Formula, Space group, System, Theory, Mean atomic volume [A^3/atom], observed
cubic BaZrO3, Pm-3m, -, MACE-MPA-0 (machine-learned potential), 15.4, volume 14.73 Å³/atom (diffraction)
InGaN2, "R3m, rhombohedral", -, PET-OMAD-S (machine-learned potential), 13.4, -
LaCo4B4, "P42/n, tetragonal", non-spin-polarized, r2SCAN, 10.5, -
2H-carborundum, "P63mc, hexagonal", 2 GPa, MEAM (force field), 10.3, SiC (P63mc) at ambient pressure: volume 10.34 Å³/atom (diffraction)
La3ZnAg2, "P-3m1, trigonal", -, PBEsol, 26.1, -
orpiment (As2S3), P21/c, -, r2SCAN+D4, 24.0, volume 23.14 Å³/atom (diffraction)
rock-salt YSe, Fm-3m, -, PET-OMAD-S (machine-learned potential), 23.0, volume 23.76 Å³/atom (diffraction)
CuAl6, "Cmcm, orthorhombic", -, r2SCAN, 15.7, -
NiSbP, "Cc, monoclinic", -, r2SCAN, 18.9, -
NiFe2F8, "Immm, orthorhombic", -, PBE, 12.6, -
AgCoCrS3, "P3m1, trigonal", -, r2SCAN, 18.2, -
EuZnSbF, "P4/nmm, tetragonal", -, r2SCAN+rVV10, 20.8, -